Simulation summary

[r²SCAN+rVV10] C₂₆H₂₈N₄O₁₀ (#2): C 2p orbital occupancy per atom = 2.6, centroid of the occupied C 2p PDOS (E_VBM = 0) = -4.97 eV, H 1s orbital occupancy per atom = 0.7, centroid of the occupied H 1s PDOS (E_VBM = 0) = -4.99 eV, O 2p orbital occupancy per atom = 4.6, centroid of the occupied O 2p PDOS (E_VBM = 0) = -3.06 eV
[r²SCAN] Ba₃YB₉O₁₈ (#176) (remark: has imaginary modes): minimum phonon frequency (negative if imaginary) = -38 1/cm, max. phonon frequency = 1547 1/cm
[r²SCAN + spin-orbit coupling] Y₃BiO₆ (#36): Seebeck coefficient at zero doping and 900 K with 1/τ(E) ∝ DOS(E) = -807 uV/K
[r²SCAN+rVV10 with HSE06 band edges] Fm-3m GeTe(111) on I222 Ag2BaSnSe4(010): valence-band edge of GeTe above that of Ag₂BaSnSe₄ = 0.66 eV, conduction-band edge of GeTe above that of Ag₂BaSnSe₄ = 0.07 eV
[r²SCAN+rVV10] glassy In₀.₈₅Zn₀.₁₅O₁.₄₂₅ (remark: a learned potential made the glass): isochoric specific heat capacity from harmonic phonons at 100 K = 0.173 kJ/(kg K), isochoric specific heat capacity from harmonic phonons at 150 K = 0.247 kJ/(kg K), isochoric specific heat capacity from harmonic phonons at 200 K = 0.304 kJ/(kg K), isochoric specific heat capacity from harmonic phonons at 250 K = 0.344 kJ/(kg K), isochoric specific heat capacity from harmonic phonons at 300 K = 0.372 kJ/(kg K), isochoric specific heat capacity from harmonic phonons at 400 K = 0.406 kJ/(kg K)
[HSE] ordered Hf₀.₅Zr₀.₅O₂ (#7), Ga at the Hf position complexed with Ta at the Hf position (Ga_Hf–Ta_Hf), alloy with ordered site occupancy: complex binding energy for EF at midgap (energy released on pairing) = 0.35 eV, complex binding energy for neutral pair from neutral constituents (energy released on pairing) = 4.14 eV
[r²SCAN+rVV10] ScSb₂S₄Br (#12): exfoliation energy normalised by in-plane area = 25.9 meV/Å^2, E_exf per atom = 110 meV per atom, E_exf (unrelaxed layer) = 31.6 meV/Å^2
[HSE] CsKNa2S2 (P4mm): ΔEf = -1.14 eV per atom
[r²SCAN+U] CrTiO₃(OH) (#26): maximum integrated spin magnetization within an atomic sphere = 2.39 μB, total energy of the lowest non-AM ordering minus that of the lowest AM ordering = -5.6 meV per magnetic atom
[DFT-LDA] Pt₂Al₃ (#164): length of lattice vector a = 4.174 angstrom, lattice parameter c = 5.147 angstrom [experimental value: a = 4.207, c = 5.173 Å (Ni2Al3 type, powder XRD with LaB6 standard)]
[PET-MAD-S 1.6 (machine-learned potential)] HfPdCu (#107): lowest optical phonon frequency at Γ (imaginary shown as negative) = 134.8 1/cm
[r²SCAN] AgMg₂Nb₂O₈ (#2): ΔE_hull = 69 meV per atom, cohesion energy = 5.71 eV per atom, density = 5.04 g/cm^3
[HSE] CeIn2WO8 (Cmmm): calculated smallest direct band-gap energy Eg,dir = 3.88 eV, calculated Eg^SOC = 3.64 eV, calculated direct band gap with SOC = 3.83 eV
[r²SCAN + spin-orbit coupling] Cu₂MgRh₄S₈ (#166) (remark: The undoped crystal's own electrons and holes change the coefficient by 10 μV/K or more up to 10¹⁸ per cm³ at 300 K, up to 10²⁰ at 600 K and up to 10²¹ at 900 K, and the second set's often at heavier doping and lower temperature too. Those values, of which some even have their sign reversed, hang on the gap, and on giving electrons and holes the same relaxation time. r2SCAN usually makes a gap too narrow. HSE06 gives these bands a gap of 0.98 eV): undoped a-axis Seebeck coefficient at 300 K = -213 uV/K, undoped a-axis Seebeck coefficient at 600 K = -160 uV/K, undoped a-axis Seebeck coefficient at 900 K = -138 uV/K, Seebeck coefficient along c at zero doping and T = 300 K = -554 uV/K, Seebeck coefficient along c at zero doping and T = 600 K = -316 uV/K, Seebeck coefficient along c at zero doping and T = 900 K = -240 uV/K
[r²SCAN with HSE06 band edges] TaVO₅ (#14), Cl at the O position (Cl_O), Wyckoff position 4e at (0.42, 0.24, 0.55) (remark: further charges may be stable): zero-phonon line energy E_ZPL for capture of a hole by the defect with charge 0 = 2.85 eV, relaxation energy for hole capture in charge state 0 = 1.06 eV, average phonon energy ⟨ħω⟩ for hole trapping at a defect of charge 0 = 84 meV, Huang–Rhys factor S (lower bound, hole capture, q = 0) = 12.6, ΔEb (classical, nonradiative hole capture, q = 0) = 0.76 eV, PL peak position for radiative hole capture by the 0 charge state = 1.79 eV
[r²SCAN] La₂Pd₅P₂ (#123): cell volume per atom = 18.2 Å^3/atom